Simulation summary

Compound  Space group  Case  measured  Theory  Remark  Theoretical electronic band gap [eV]
Cd4S5Zn  R3m  -  -  GW (G0W0 from r2SCAN)  -  2.4
C22H22N2O6  P-1  -  -  HSE  -  4.8
WGe2  I4/mmm  -2.4% biaxial strain in the (110) plane  -  HSE12s  -  0.0
Ba6Br2ClN3  P-3m1  -  -  HSE  -  1.9
AgF11PdZr2  C2/m  -  -  GW (G0W0 from r2SCAN)  -  4.8
InOS2Y  P4/nmm  -  -  HSE  -  2.3
Br8Li3MgTl3  R-3m  -  -  HSE  -  2.7
Y2Fe4Co13  R3m  -  -  r²SCAN  -  0.0
Sn2WO7  P21  -  -  r2SCAN+rVV10  -  2.9
BaIn5Sr4  P4/mmm  -  -  r²SCAN  -  0.0
CdSe4SnZn  I-4  -  -  PBE0  -  2.5
Pb2SnSSe2  I4mm  -  -  B3LYP  -  1.0
AlMgRh2  P4/mmm  -  -  SCAN+rVV10  -  0.0
AlGaSSe2  P43  -  -  HSE  -  3.2
BaSb  P-6m2  -  -  HSE  -  0.6
Zr4CN3  P-3m1  -  -  HISS  -  0.0
AcF8Sb  P21/m  -  -  r²SCAN  -  4.9
VSn4S6Se4  P3m1  -  -  r2SCAN+rVV10  -  0.0
BP2Ru3Sc3  P-62m  -  -  GGA-PBEsol  -  0.0
Rb2CaCl2I2  I4/mmm  at 1.5 GPa  -  HSE  -  5.4
Ga2InP3  I-4m2  (001) biaxial strain, ε_∥ = +2.4%, ε_⊥ = 0  -  HSE  -  1.7
Cr3S8Sn  R-3m  -  -  HSE  -  0.0
CoNi3  P4/nmm  -  -  HSE  doubtful: the cell isn't fully relaxed  0.0
Cu3KSe2  P-3m1  lattice parameters set to RbCu3Se2 values  -  evGW@r2SCAN  -  2.2
K2ZnSe2  Ibam  -  band gap = 3.4 eV (powder, diffuse reflectance)  DD-RSH-CAM with spin-orbit coupling  -  4.2
Al2InTi3  P4/mmm  -  -  r²SCAN  -  0.0
CaO6PbSrZr  R3  +1.6% axial strain along [1-100] at fixed cross-section  -  r2SCAN+rVV10  -  2.9
AsGaIn5N5  P3m1  -  -  LDA  -  0.0
Bi2Ge2S5  P-3m1  -  -  HSE  -  1.0
Ba2O6TaYb  Fm-3m  -  -  r2SCANh  -  3.4
Pt4Sc5Sn  P4/mmm  +2.4% axial strain along [100] at fixed cross-section  -  vdW-DF-cx  -  0.0
IrPaSi2  Cmcm  -  -  HSE  -  0.0